Ca5N2Se2 (C2/m, #12) by DFT (PBEsol) => calculated Eg 1.24 eV
ytterbium telluride (YbTe) (Fm-3m, #225) by r2SCAN+rVV10 => calculated Eg 0.00 eV; vs experiment: band gap = 1.8 eV (from the 4f states to the 5d bands, at an unstated temperature)
SrN6 (P21/m) by HSE06 hybrid DFT => calculated Eg 5.19 eV
cesium iodide (CsI) (Fm-3m, #225) by HSE06 hybrid DFT => calculated Eg 4.81 eV; vs experiment: CsI (Pm-3m): optical gap = 5.88 eV (9 K, three-photon spectroscopy)
Rb3Ac3ZrO8 (R-3m, #166) by HSE06 hybrid DFT => calculated Eg 4.02 eV
V4W3Fe (P4/mmm, #123) by r2SCAN meta-GGA => calculated Eg 0.00 eV
MgPtCuPb (F-43m, #216) by r2SCAN meta-GGA => calculated Eg 0.00 eV
AlB3N2P2 (Pmm2, #25) by DFT (PBEsol) => calculated Eg 0.00 eV